First-principles data

Task: estimate the r2SCAN result for Rh4Ge3Si (Pm).
Answer: shear modulus 70.0 GPa, Young's modulus 185 GPa, Poisson ratio 0.33, density 9.27 g/cm³, hydrostatic bulk modulus 165 GPa and universal anisotropy index 2.0

Task: estimate the HSE06 result for ZnLi2F4 (C2/m).
Answer: lattice thermal conductivity in its best direction at 300 K by the Boltzmann equation in HSE06 6.31 W/(m K) and rise in the lattice thermal conductivity in HSE06 at 300 K with one isotope of each element 0.67 %

Task: estimate the r2SCAN result for GaAg5Sr6 (Immm).
Answer: states at the Fermi level per eV per atom of its element (Sr 4d) 0.83, states at the Fermi level per eV per atom of its element (Ag 4d) 0.036, states at the Fermi level per eV per atom of its element (Ga 4s) 0.030 and states at the Fermi level per eV per atom of its element (Ga 4p) 1.08

Q: What does r2SCAN+rVV10 give for ScBaCsBr6 (P-31c)?
A: The energy above hull is 100 meV/atom, the cohesive energy is 3.91 eV/atom and the density is 3.58 g/cm³.

Measurements on GaCo2Ti (Fm-3m) find a volume of 12.47 Å³/atom (diffraction).
Task: estimate the r2SCAN result for GaCo2Ti (I4/mmm).
Answer: volume 12.1 Å³/atom

Task: estimate the HISS+SOC result for Al3CuMo4 (P3m1).
Answer: theoretical band gap 0.00 eV

Task: estimate the r2SCAN+U result for VInF6 (R-3).
Answer: other spins edge below the valence band top 3.45 eV and other spins edge above the conduction band bottom 1.23 eV

Q: What does r2SCAN+U give for VZrSi2O7 (C2) (at 300 K)?
A: The frequency below which heat is carried in 100 nm grains (50%) is 93 cm-1 and the frequency below which heat is carried in 100 nm grains (90%) is 296 cm-1.

When InS (Pnnm) is measured, the density is 5.18 g/cm³.
Task: estimate the r2SCAN result for InS (R3m).
Answer: density 4.44 g/cm³, energy above competing phases -41 meV/atom and cohesive energy 3.38 eV/atom

Task: estimate the HSE06 result for Ti2MnBa3O9 (P63mc).
Answer: sizes of the largest moments within atomic spheres (Mn) 2.64 μB

Task: estimate the r2SCAN result for RuTl6O6 (R-3).
Answer: states at Fermi level with spin-orbit coupling 0.18 per eV per atom

Q: What does r2SCAN give for GdNiSi2 (Cmcm)?
A: The largest atomic moment is 7.08 μB, the magnetisation is 0.00 T, the size of the spin polarisation at Fermi level is 0.00 % and the lead of parallel spins over the best other order is -7 meV per magnetic atom.